Calculated properties

We ran r2SCAN+D3 on alpha-Mg3Bi2 (space group P-3m1) and found that its incompressibility is 43 GPa. As measured, Mg3Bi2 (P-3m1) has a bulk modulus of 38.4 GPa (resonant ultrasound spectroscopy).